Compound & Symmetry & System & measured & Method & Atomic volume [A^3/atom] \\
\hline
BaAg2C4 & P4/mmm & - & - & r2SCAN+rVV10 & 25 \\
zinc-blende GaAs & F-43m & - & volume = 22.59 Å³/atom (diffraction) & r2SCAN+D3(BJ) & 23 \\
Sr2ZnN2 & I4/mmm & - & volume = 19.24 Å³/atom (diffraction) & TPSS & 19 \\
CsCl-type CoAl & - & - & - & LDA & 11 \\
Ra4SrO5 & R-3m & - & - & HSE06 & 22 \\
BiSI & P4/mmm & - & BiSI (Pnma): volume = 29.62 Å³/atom (diffraction) & r2SCAN+D4 & 32 \\
CsMn4SbP2 & P4mm & - & - & r2SCAN+rVV10 & 23 \\
Ba2Y5Mg6 & P4/mmm & - & - & r²SCAN & 32 \\
InGaAl2O6 & R3 & -2.4% biaxial strain in the (0001) plane & - & LDA & 9 \\
Ni2AlAs & Pmn2_1 & - & - & LDA & 13 \\
BaZnSb2 & Imm2 & - & - & r²SCAN & 31 \\
LaBi2O3 & P-3m1 & - & - & r2SCAN+rVV10 & 22 \\
Ti3InN & Pm-3m & - & - & PET-OMAD-S (machine-learned potential) & 14 \\
CsLiZrSe3 & Cmcm & - & - & r²SCAN & 28 \\
CaNiCu4 & P-6m2 & - & - & r²SCAN & 14 \\
SnBi2 & P-3m1 & - & - & r2SCAN+rVV10 & 32 \\
vacancy-ordered double perovskite Cs2TeI6 & - & external pressure of 1.5 GPa & - & LDA & 39 \\
Sc3Te4Cl & C2/m & - & - & r2SCAN+rVV10 & 31 \\
Co2NbIn & Fm-3m & - & - & r²SCAN & 14 \\
rhombohedral CdUO4 & - & - & CdUO4 (Cmmm): volume = 14.09 Å³/atom (diffraction) & r²SCAN & 13 \\
TiGePo & P4/nmm & - & - & r²SCAN & 23 \\
Cs2MnF4 & I4/mmm & - & - & r2SCANh & 20 \\
InBP2 & R3m & - & - & PBE & 19 \\
Mn4AsCl5 & P-1 & - & - & r2SCAN+U+rVV10 & 22 \\